formula; symmetry; system; theory; volume [A^3/atom]; lab value
Sr2Y2Ag2SeSTe4; Amm2; -; MACE-MPA-0 (machine-learned potential); 28.8; -
Ni7PdSi8; P-1; -; r2SCAN meta-GGA; 12.3; -
Si7C; I-42m; -; DFT (PBEsol); 17.1; -
B2NP; P-4m2; at 4 GPa; HSE06 hybrid DFT; 8.4; -
Ta2CoIrGe2 (tantalum cobalt iridium germanide); Pm; -; r2SCAN meta-GGA; 16.5; -
beta-GaS; P63/mmc; -; HSE06+D3; 20.9; volume 21.57 Å³/atom (diffraction)
K3Na2RhF9; C2/m; -; r2SCAN meta-GGA; 15.3; -
Ba2MgTeO6; Fm-3m; -; r2SCAN meta-GGA; 13.5; -
ZnSc4As4S; R3m; -; r2SCAN meta-GGA; 26.7; -
LiRhF6; R-3; -; r2SCAN meta-GGA; 12.0; volume 12.33 Å³/atom (diffraction)
Sc6TeSe4; C2/m; -; DFT (PBEsol); 21.4; -
Sr2RuPbC24H24Cl8; P-1; -; r2SCAN+rVV10; 11.4; -